rock-salt CaSe (space group Fm-3m), at 1 GPa by GW (G0W0@PBE) => computed smallest direct gap 4.608 eV; vs lab value: CaSe (NaCl type, Fm-3m) at ambient pressure: smallest direct gap 4.9 eV (single crystal, 2 K, direct gap at X point)
rhombohedral Pb2SSe (space group No. 166) by GGA-PBE => computed band gap 0.26 eV; vs lab value: PbS0.5Se0.5 (alloy, Fm-3m): band gap 0.33 eV (300 K)
MgMnAlH6 (space group P4/nmm) by PBEsol, harmonic => lowest optical phonon at Γ (negative if imaginary) by PBEsol 161 cm⁻¹, highest phonon at Γ without the LO shift by PBEsol 2034 cm⁻¹, lowest phonon among the waves that double the cell (negative if imaginary) by PBEsol 109 cm⁻¹, most imaginary phonon (negative, or 0 if there is none) by PBEsol 0 cm⁻¹, top of the phonon spectrum by PBEsol 2036 cm⁻¹, mean phonon frequency by PBEsol 813 cm⁻¹
orthorhombic TlTaS3 (space group No. 36) by r²SCAN => density 6.31 g/cm³, cohesive energy 4.67 eV/atom
monoclinic TlInSe2 (space group No. 8) by rev-vdW-DF2 => density 6.43 g/cm³, energy above competing phases 43 meV/atom; vs lab value: TlInSe2 (tetragonal, I4/mcm): density 7.18 g/cm³ (single crystal, 293 K)
LiV2F7 (space group P-1) by r²SCAN+rVV10 => formation energy -3.23 eV per atom
trigonal Mo2ZrCN2 (space group No. 156) by PET-OMat-S (machine-learned potential) => bulk modulus 276 GPa
tetragonal Zn2GeTe4 (space group No. 121) by r²SCAN+rVV10 => density 5.60 g/cm³, energy above competing phases 17 meV/atom, cohesive energy 2.80 eV/atom
trigonal MgMoZn8 (space group No. 164) by a learned potential, quasi-harmonic to first order, on a structure that the potential relaxed and DFT didn't => mean linear thermal expansion at 300 K by a learned potential 18.4 10⁻⁶/K, mean Grüneisen parameter at 300 K by a learned potential 1.93, thermal pressure coefficient at 300 K by a learned potential 5.10 MPa/K, thermal expansion along a at 300 K by a learned potential 17.3 10⁻⁶/K, thermal expansion along b at 300 K by a learned potential 17.3 10⁻⁶/K, thermal expansion along c at 300 K by a learned potential 20.5 10⁻⁶/K
orthorhombic NaMnBi (space group No. 63) by r²SCAN+rVV10 => hole mass in the heaviest direction 1.99 mₑ, holes' distance to the next band at their edge 0.36 eV, electrons' least distance to the next band, among the states near their edge 0.03 eV, holes' least distance to the next band, among the states near their edge 0.07 eV
Pt2Zn (space group I4/mmm) by GGA-PBE => magnetic moment 0.00 μB per atom
Al4TeSe2S, atomically thin sheet, uniaxial strain ε_yy = +4%, y in-plane and ⊥ shortest lattice vector by PET-OMAD-S+D3(BJ) (machine-learned potential) => lowest optical phonon at the zone centre (negative if imaginary) 52.11 cm⁻¹